DFT results

Q: What does r²SCAN+rVV10 give for Fm-3m LiCl(100) on Pnma SrSnO3(101), fit 2?
A: The ideal work of separation (W_sep) is 0.818 J/m2, the smallest cross-interface atomic separation is 1.89 Å and the interface dipole is -0.0926 eV.

Q: What does PBEsol+D3(BJ) give for monoclinic Sr2Ba4Te3S3 (Cm, monoclinic) (remark: doubtful: it includes the strain energy of another functional's geometry)?
A: The energy relative to the composition-weighted average of Ba2SrS3 and Ba2SrTe3 in their P-3m1 forms is 57.67 meV atom⁻¹.

Q: What does PBEsol give for tetragonal HfO2 (at 5 GPa)?
A: The C33 is 390.5 GPa, the C44 is 45.89 GPa, the Poisson's ratio (Voigt–Reuss–Hill average) is 0.322, the polycrystalline longitudinal sound velocity is 5.702 km/s, the polycrystalline transverse sound velocity is 2.923 km/s and the Debye temperature from elastic constants is 444.6 K.
When HfO2 (P21/c) at ambient pressure is measured, the Debye temperature is 484 K (polycrystal, from elastic constants, from sonic-resonance elastic moduli). When HfO2 (phase not stated) at ambient pressure is measured, the Poisson's ratio is 0.25 (bulk value).

Q: What does HSE06 give for orthorhombic SnO (Pca2_1, orthorhombic)?
A: The theoretical electronic band gap is 2.26 eV.
Measurements on SnO (P4/nmm) find a band gap of 0.7 eV.

Task: estimate the r2SCAN result for orthorhombic RuCoMn4 (Cmmm, orthorhombic).
Answer: EFG Vzz (Co) -2.31 ×10²¹ V/m², EFG asymmetry (Co) 0.54, absolute value of eQV_zz/h at the cobalt nucleus 23.5 MHz, highest nuclear quadrupole resonance frequency of cobalt 4.88 MHz, EFG Vzz (Ru) 1.67 ×10²¹ V/m² and EFG asymmetry (Ru) 0.74

Q: What does PBEsol give for tetragonal Ni2PdPtFe2 (P4/mmm, tetragonal)?
A: The formation energy from the elements is -0.03 eV per atom.

Task: estimate the r²SCAN with HSE06 band edges result for a Cl substitutional on O in orthorhombic ZrCa2O4 (Pbam, orthorhombic) (on the 4g position, fractional coordinates 0.23, 0.04, 0) (remark: further charges may be stable).
Answer: (0/+1) level relative to the valence band maximum 4.74 eV and (0/+1) level's depth below the conduction band minimum 0.73 eV

Q: What does HSE06 + SOC give for electrons in Bi3AsS3 (P21/m)?
A: The maximum PF/τ at 300 K with a Seebeck coefficient of at least 100 μV/K in magnitude is 2.7 ×10¹⁰ W/(m K² s) and the maximum PF/τ at 600 K with a Seebeck coefficient of at least 100 μV/K in magnitude is 15 ×10¹⁰ W/(m K² s).